First-principles data

According to PET-MAD-S 1.6 (machine-learned potential), LaGaPBi (space group C222₁) has a volume of 25.8 A^3/atom.

At the r2SCAN+U level, La2NiO3F2 (space group Cccm) shows a volume of 13.3 A^3/atom.

According to r²SCAN, intermetallic Ca₃MgRh (space group C2/m) has a volume of 28.9 A^3/atom.

According to SevenNet-0 (machine-learned potential), lithium barium niobium oxide (LiBa₄Nb₃O₁₂) (space group Im3̄m) has a volume of 14.5 A^3/atom. In the lab, LiBa4Nb3O12 (P63mc) shows a volume of 13.91 Å³/atom (diffraction).

At the r2SCAN+U level, zinc molybdenum oxide (ZnMo₂O₅) (space group P3m1) shows a volume of 11.0 A^3/atom.

At the r²SCAN level, Zr2GeSi (space group P-6m2) (no spin) shows a volume of 21.9 A^3/atom.

According to r2SCAN+U, tin vanadium oxide (SnV₃O₈) (space group P1) has a volume of 10.3 A^3/atom.

According to SOGGA, Mg₅ZnS₂Te₄ (space group P3m1) has a volume of 28.4 A^3/atom.

According to OFR2, intermetallic MgAgInSn (space group Cm) has a volume of 23.5 A^3/atom.

According to r2SCAN+D4, BiSb₂Te₃ (space group P3̄m1) has a volume of 33.6 A^3/atom.

At the PET-MAD-S 1.6 (machine-learned potential) level, intermetallic HfZr₃Ti₃Mg (space group P3m1) shows a volume of 20.9 A^3/atom.

At the PBEsol level, CoFeBi2O8 (space group Cmmm) shows a volume of 11.7 A^3/atom.

According to r²SCAN, In₂TeSe (space group R3m) has a volume of 28.4 A^3/atom.

According to r2SCAN+U, MgGe₄V₂O₁₂ (space group P1) has a volume of 12.0 A^3/atom.

According to HSE06+D3, Sc₂CF₂ (space group R3̄m) has a volume of 13.3 A^3/atom.

According to r²SCAN, scandium gold tin carbide (Sc₄AuSnC₂) (space group P6̄m2) has a volume of 17.5 A^3/atom.

At the r²SCAN level, pyrochlore Tl₂Mn₂O₇ shows a volume of 11.0 A^3/atom.

According to r²SCAN, intermetallic NbFe₄Sn (space group F4̄3m) has a volume of 14.1 A^3/atom.

At the r²SCAN level, scandium aluminum nitride (ScAlN₂) (space group P3̄m1) shows a volume of 9.8 A^3/atom.

According to r²SCAN, magnesium scandium sulfide (MgSc₂S₄) (space group Fd3̄m) has a volume of 21.6 A^3/atom. Experimentally, it has a volume of 21.43 Å³/atom (diffraction).

According to r²SCAN, ScZn2Si2 (space group C2/m) has a volume of 16.8 A^3/atom.

At the r²SCAN level, La2Co3IrP4 (space group P-4m2) shows a volume of 15.5 A^3/atom.

At the PBEsol level, hafnium iron boride (Hf₂Fe₆B) (space group Fm3̄m) shows a volume of 11.7 A^3/atom.

According to MACE-MPA-0 (machine-learned potential), zirconium titanate (ZrTiO₄) (space group P2₁/m) (SL with (m, n) = (4, 4)) has a volume of 13.6 A^3/atom.

At the MACE-MPA-0 (machine-learned potential) level, scandium oxide (Sc₂O) (space group P3̄m1) shows a volume of 15.4 A^3/atom.

At the PBEsol level, scandium rhodium cobalt germanide (ScRhCoGe) (space group F4̄3m) (at p = 15 GPa) shows a volume of 12.8 A^3/atom.

At the r2SCAN+U+rVV10 level, rubidium lithium manganese bromide (Rb₄LiMn₃Br₁₂) (space group Im3̄m) shows a volume of 29.5 A^3/atom.

According to r²SCAN, barium cobalt arsenide (BaCo₄As₁₂) (space group Im3̄) has a volume of 17.3 A^3/atom.

At the rev-vdW-DF2 level, tantalum tin sulfide (Ta₂Sn₃S₁₀) (space group P3̄m1) shows a volume of 21.4 A^3/atom.

At the r2SCAN+rVV10 level, Ga₄Te₃S (space group P6₃mc) shows a volume of 28.1 A^3/atom.

At the r2SCAN+U level, LiMn₂O₂(SO₄)₂ (space group P1) shows a volume of 11.5 A^3/atom.

According to MACE-MPA-0 (machine-learned potential), intermetallic Zr₈Co₃Cu (space group C222) ((010) biaxial strain, ε = -0.5%) has a volume of 18.6 A^3/atom.